First-principles data

formula & symmetry & case & functional & remark & formation energy [eV per atom] & experimental value \\
\hline
CdSn$_{0.1}$Ge$_{0.9}$As$_2$ & I$\bar{4}$2d & random solid solution & r2SCAN+rVV10 & - & -0.14 & - \\
Mg2 Mn2 Se1 Te3 & P$\bar{4}$m2 & - & r2SCAN+rVV10 & not the ground state & -0.85 & - \\
F6 Na1 Tl1 Zn2 & P4/mmm & - & DFT (r2SCAN) & - & -2.52 & - \\
Ag2 F5 Sc1 & Immm & - & PET-MAD-S 1.6 (machine-learned potential) & - & -2.72 & - \\
C6H6N10O10 & P21/c & - & r2SCAN+rVV10 & - & -0.15 & - \\
CaIrAl4Si2 & P4/mmm & - & DFT (r2SCAN) & - & -0.60 & - \\
Cr2 Mn1 Te4 & P$\bar{1}$ & - & DFT (LDA) & doubtful: it includes the strain energy of another functional's geometry & -0.07 & - \\
AgHgGa2O4 & P-6m2 & - & hybrid DFT (HSE06) & doubtful: it includes the strain energy of another functional's geometry & -1.23 & - \\
beta-V2N & P-31m & - & DFT-PBEsol & - & -1.12 & formation enthalpy = -0.9138 eV/atom (298 K) \\
Ba1 Lu2 O5 Zn1 & Pnma & - & DFT (r2SCAN) & - & -3.14 & - \\
C1 Ga6 Zr10 & P$\bar{3}$1m & - & r2SCAN+SOC & doubtful: it includes the strain energy of another functional's geometry & -0.69 & - \\
C14 YOs$_2$ & - & - & rVV10 & - & -0.32 & formation enthalpy = -74.4 kJ/mol (powder, direct synthesis calorimetry at 1473 K) \\
O6 Ta1 Tl1 Zr1 & P4$_2$nm & - & DFT (r2SCAN) & - & -2.63 & - \\
MgHfO3 & R3c & - & DFT (r2SCAN) & - & -3.44 & - \\
CsPb2PuBr8 & P2/m & - & r2SCAN+rVV10 & - & -1.45 & - \\
CaMg2S3 & C2/m & - & optB88-vdW & doubtful: it includes the strain energy of another functional's geometry & -1.90 & - \\
Cd2 Hg1 Te3 & Imm2 & - & PET-OMAD-S (machine-learned potential) & - & -0.29 & - \\
Ag1 C3 Ti4 & P6$_3$/mmc & - & DFT (r2SCAN) & - & -0.78 & - \\
BaWSe4 & I41/a & - & DFT (r2SCAN) & - & -0.99 & - \\
Al3 In2 N5 & P6$_3$mc & - & DFT (r2SCAN) & - & -0.89 & - \\
F1 I2 In1 & Immm & - & r2SCAN+rVV10 & - & -1.33 & - \\
Au1 Cs2 F6 & I4/mmm & - & DFT (r2SCAN) & - & -2.07 & - \\
Ag2 Au1 Ba1 Mg4 & R$\bar{3}$m & - & DFT (r2SCAN) & - & -0.25 & - \\
In1 Mg2 Sn1 Sr1 & I4mm & - & hybrid DFT (HSE06) & - & -0.43 & - \\